| compound | symmetry | system | functional | remark | result | lab value |
|---|---|---|---|---|---|---|
| NbWMo2 | Fm-3m, no. 225 | - | GGA-PBEsol | - | density 12.27 g/cm^3; mean nearest-neighbour distance 2.741 Å; lattice constant a 6.331 Å; average distance from the Nb site to its 8 nearest neighbors 2.741 Å | - |
| Cs2PoSeS | Cc, no. 9 | - | r²SCAN | - | static relative permittivity 12.4 | - |
| LiTl9Mn3F24 | P4/mmm, no. 123 | - | r²SCAN+U | the magnetic order is undecided | maximum magnetic moment on an individual atom 2.49 Bohr magnetons; magnetic polarization J 0.06 T; min(E_non-FM) − EFM 0.0 meV per magnetic atom | - |
| La2O2(SO4) | C2/c, no. 15 | - | r²SCAN | - | optical dielectric constant 3.58; lowest zone-centre optical mode frequency 85 cm⁻¹; maximum zone-center phonon frequency with LO-TO splitting 1206 cm⁻¹ | - |
| NaVSi2O6 | C2/c, no. 15 | - | r²SCAN+rVV10 | - | formation energy per atom -2.88 eV/atom | - |
| PbCu(AsO4)(OH) | Pnma, no. 62 | - | r²SCAN | - | volume 12.0 Å3/atom | - |
| KNaLi12S7 | P4/nmm, no. 129 | - | r²SCAN+rVV10 | - | volume 16.3 Å3/atom | - |
| La4N2Se3 | C2/c, no. 15 | - | GGA-PBE | - | density 5.90 g/cm^3; formation energy with respect to competing phases -66 meV atom⁻¹; cohesive energy of the solid 5.78 eV/atom | - |
| KY2CuS4 | Cmcm, no. 63 | - | GGA-PBEsol | - | magnetic moment 0.00 μB per atom | - |
| BiTh2N2 | I4/mmm | wavelength: 633, thickness: 10 | PBEsol, from the optical spectrum | - | ωp,intra 3.92 eV | - |
| WReS3Te | P21/m | sheet, 1 layer | rVV10 | - | cleaving energy 0.46 J/m^2 | - |
| TbPd3PtCd3 | R-3m | - | r²SCAN | - | density 11.72 g/cm^3; formation energy with respect to competing phases 80 meV atom⁻¹; electronic density of states at the Fermi level N(EF) 0.27 per eV per atom | - |
| SrFeSi | P4/nmm, no. 129 | - | r²SCAN | - | formation energy per atom -0.26 eV/atom | - |
| Tl | P63/mmc | - | GGA-PBEsol | - | C13 29.66 GPa; C33 64.76 GPa; C44 9.93 GPa; Poisson's ratio from the Hill-averaged bulk and shear moduli 0.416 | C13 = 29 GPa (single crystal, 300 K, ultrasonic pulse-echo), C33 = 52.8 GPa (single crystal, 300 K), C44 = 7.2 GPa (α-Tl, hcp), Poisson's ratio = 0.45 (polycrystal, 295 K) |
| antifluorite K2S | - | at 3 GPa | GGA-PBEsol | - | lowest Γ-point phonon frequency excluding acoustic modes (imaginary reported as negative) 149.4 cm⁻¹; average κL at 300 K 7.135 W/(m K); orientation-averaged phonon thermal conductivity at 300 K for isotopically pure material 7.194 W/(m K) | - |
| InAlSiS4 | I222 | - | r²SCAN | - | magnetic moment 0.00 μB per atom | - |
| Li5GeN3 | C222_1, no. 20 | - | r²SCAN | - | density 3.03 g/cm^3; cohesive energy of the solid 3.50 eV/atom | Li5GeN3 (cubic, Ia-3): density = 2.98 g/cm³ (X-ray) |
| LaV2B6 | Immm | - | r²SCAN | - | density 5.63 g/cm^3; formation energy with respect to competing phases 54 meV atom⁻¹; cohesive energy of the solid 6.30 eV/atom; electronic density of states at the Fermi level N(EF) 0.43 per eV per atom | - |
| Sr3HfTi2O9 | P-3m1, no. 164 | -3% isotropic strain within the (0001) plane | GGA-PBEsol | - | average high-frequency dielectric constant 5.562; direction-averaged n(0) 2.358; optical anisotropy Δn (ne − no) 0.031 | - |
| InAlN2 | R-3m | - | GGA-PBEsol | - | density 6.762 g/cm^3; mean nearest-neighbour distance 2.139 Å; lattice constant a 3.076 Å; c-axis length 15.27 Å; average distance from the In site to its 6 nearest neighbors 2.288 Å | - |
| CaYPd4Au2 | P4/mmm, no. 123 | - | r²SCAN | - | magnetic moment 0.00 μB per atom | - |
| ThBi3 | Pm-3m | - | r²SCAN | - | density 11.73 g/cm^3; mean nearest-neighbour distance 3.503 Å; lattice constant a 4.954 Å; average distance d_avg from Bi to the 12 nearest atoms 3.503 Å | - |
| Y2LuScO6 | R3, no. 146 | - | r²SCAN | - | lattice constant a 5.658 Å; c-axis length 15.84 Å | - |
| NaZn4As3 | P4/mmm | - | r²SCAN+rVV10 | - | formation energy per atom -0.28 eV/atom | - |
| marcasite-type RuP2 | Pnnm, no. 58 | under uniaxial strain of +1% in the [100] direction | GW (G0W0 from PBE) | - | calculated Eg (direct) 1.365 eV | - |
| CsFeCrO4 | P6_3, no. 173 | - | r²SCAN | - | magnetic moment 0.43 μB per atom | - |
| ThSiSe | I4/mmm, no. 139 | - | r²SCAN+rVV10 | - | energy width of the hyperbolic regime 0.87 eV; CIELAB chroma C*ab 6; lightness index L* 66; a* (redness/greenness) -1; CIELAB yellow-blue coordinate b* -6; smallest principal plasma frequency ħω_p 0.67 eV | - |
| BiIr2NbS8 | Pmn21 | sheet, 1 layer | r²SCAN+D3(BJ) | - | formation energy per atom -0.57 eV/atom | - |
| V7Rh | Im-3m | - | r²SCAN | - | density 7.24 g/cm^3; cohesive energy of the solid 4.96 eV/atom; electronic density of states at the Fermi level N(EF) 1.23 per eV per atom | - |
| Mg2CoH6 | Fm-3m | - | r²SCAN | - | maximum magnetic moment on an individual atom 0.41 Bohr magnetons; magnetic polarization J 0.11 T; Fermi-level spin polarization magnitude 11 %; min(E_non-FM) − EFM 2 meV per magnetic atom | - |
| cubic double perovskite Sr2ScTaO6 | - | - | GGA-PBEsol | - | volume 13.2 Å3/atom | - |
| Rb3SiF7 | P4/mbm, no. 127 | - | r²SCAN | - | density 3.83 g/cm^3; formation energy with respect to competing phases -5 meV atom⁻¹; cohesive energy of the solid 4.51 eV/atom | - |